DFT results

According to AM05, zinc-blende HgSe (F-43m) (at 6 GPa) has a volume of 26.4 Å^3/atom. In experiments on HgSe (F-43m) at ambient pressure, the volume is 27.98 Å³/atom (diffraction).

According to DFT (LDA), GaAl₂P₃ (I-4m2, no. 119) has a volume of 20.1 Å^3/atom.

According to r2SCAN+rVV10, NdAgSe₂ (P-42₁m, no. 113) has a volume of 26.2 Å^3/atom.

At the vdW-DF-cx level, ordered Hg₀.₅Cd₀.₅I₂ (Pban, no. 50) shows a volume of 39.9 Å^3/atom.

According to r2SCAN+rVV10, NaAu3S2 (Cccm) has a volume of 24.7 Å^3/atom.

At the DFT-r2SCAN level, Sr₃NiFeO₇ (I4mm, no. 107) shows a volume of 12.1 Å^3/atom.

At the DFT-r2SCAN level, Li4BaTe3 (Cmcm) shows a volume of 27.5 Å^3/atom.

According to r2SCAN+rVV10, CsKCdPb (P2₁/m, no. 11) has a volume of 41.5 Å^3/atom.

At the DFT-r2SCAN level, RbSrBi (F-43m, no. 216) shows a volume of 47.9 Å^3/atom.

At the r2SCAN+D4 level, SbCl₃·H₂O (P2₁/m, no. 11) shows a volume of 19.9 Å^3/atom.

At the DFT-r2SCAN level, Na₂AgBi (Cmcm, no. 63) shows a volume of 27.4 Å^3/atom.

At the DFT-PBEsol level, KLiS (P4/nmm, no. 129) shows a volume of 21.0 Å^3/atom.